## Y3CoSi2 in Pnma, orthorhombic
r2SCAN results
plasma frequency: 1.68 eV
rms Fermi velocity: 2.17 ×10⁵ m/s
resistivity times mean free path: 40.3 ×10⁻¹⁶ Ω m²
lowest plasma frequency: 0.91 eV
highest plasma frequency: 2.48 eV
resistivity times mean free path along best axis: 20.0 ×10⁻¹⁶ Ω m²

## Pd2NiAl in Fm-3m, cubic
r2SCAN results
interband ε2 (0.5 eV): 100
interband ε2 (0.75 eV): 47
interband ε2 (1 eV): 28
interband ε2 (1.25 eV): 20
interband ε2 (1.5 eV): 14
interband ε2 (2 eV): 14

## Y3ZrFe8 in R3m, rhombohedral
r2SCAN results
states at the Fermi level: 0.61 per eV per atom

## SnSi8C in R3m, rhombohedral
PBEsol results
remark: without LO-TO splitting
highest zone-center phonon: 718 cm⁻¹

## Ti5N2 in C2/c, monoclinic
r2SCAN results
mean Bader basin volume (Ti): 13.7 Å³
mean Bader basin volume (N): 11.7 Å³

## NiWP2 in P63/mmc
mBEEF results
density of states within about 0.2 eV of the Fermi level: 0.230 states/eV per atom

## NiV3O8 in P1, triclinic
r²SCAN+U results
Curie Weiss temperature: 3.5 K

## Cu2InCoSe4 in I-42m, tetragonal
PBEsol results
lowest optical phonon at the zone centre (negative if imaginary): 61.22 cm⁻¹

## pyrite-type GeN2, ε = -3% along [111], all other strain components zero
GW (G0W0@r²SCAN) results
onset of strong absorption (10 per μm): 5.455 eV
reflectance at 589 nm: 17.12 %
refractive index at 589 nm: 2.412
extinction coefficient at 589 nm: 0.000
refractive index at 193 nm: 2.973
extinction coefficient at 193 nm: 0.377

## LaMg2GaSn in I4mm
r2SCAN results
elastic constant (C11): 96.4 GPa
elastic constant (C12): 37.3 GPa
elastic constant (C13): 37.1 GPa
elastic constant (C33): 89.6 GPa
elastic constant (C44): 26.1 GPa
elastic constant (C66): 39.2 GPa

## Li2MgZnF6 in R3, rhombohedral
r2SCAN results
hole mass (in the ab plane): 25 m_e
hole mass (along c): 9.3 m_e

## SrTi2O4 in Cmcm, ion: Cu, by: interstitial, directions: 1
HSE06 (on a learned potential's structures, which DFT didn't relax again where its forces were small, with any size correction from that potential's own relaxations, and in HSE06's lattice) results
migration barrier for interstitial Cu along the easiest path, by HSE06: 2.49 eV

## film of actinium dihydride (111) (Fm-3m) on PdCoO2(01-15) (R-3m)
r²SCAN+rVV10 results
work of separation: 3.16 J/m²
shortest distance across: 1.58 Å
contact potential: -3.43 eV

## La2ZnGe3 in Pmm2, orthorhombic
r2SCAN results
interband ε2 (0.5 eV): 59
interband ε2 (0.75 eV): 41
interband ε2 (1 eV): 42
interband ε2 (1.25 eV): 26
interband ε2 (1.5 eV): 20
interband ε2 (2 eV): 17

## Cs2SrHgCl6 in Fm-3m
HSE06 results
calculated band gap: 4.05 eV

## LiLaTl2 in Fm-3m
r2SCAN results
interband ε2 (3 eV): 8.5
interband ε2 (5 eV): 3.0

## Sr2YFeO6 in Fm-3m, cubic
vdW-DF2 results
bulk modulus: 130 GPa

## Y6NbO12 in R-3
MS-PBEl results
density of states within about 0.4 eV of the Fermi level: 0.601 states/eV per atom

## C18H20MnN4O6S2 in P-1, triclinic
r²SCAN+rVV10 shifted to the HSE06 gap results
calculated onset above band gap: 0.04 eV
onset of direct absorption at 10 per μm: 2.32 eV
direct absorption at 589 nm: 0.00 per μm
efficiency of an ideal solar cell 0.5 μm thick by direct absorption: 10.8 %

## Hg2GeO4 in Fddd, orthorhombic
r2SCAN results
volume: 14.8 Å³ per atom
experimental value: volume 14.35 Å³/atom (diffraction)

## Ir2FeGa in Fm-3m
r2SCAN results
interband ε2 (3 eV): 22
interband ε2 (5 eV): 8.7

## CsAgAsSe3 in C2/m, monoclinic
r²SCAN+rVV10 results
nearest neighbours (As–Se): 2.28 Å
nearest neighbours (Ag–Se): 2.48 Å
nearest neighbours (Cs–Se): 3.66 Å

## SrHg2Ga2 in P4/nmm, tetragonal, +1% equibiaxial strain in (110)
r2SCAN results
remark: doubtful
density of states within about 0.2 eV of the Fermi level: 0.325 states/eV per atom

## Rb3AgHg2Cl8 in P-3m1, trigonal
r²SCAN+rVV10 results
electron effective mass: 0.46 electron masses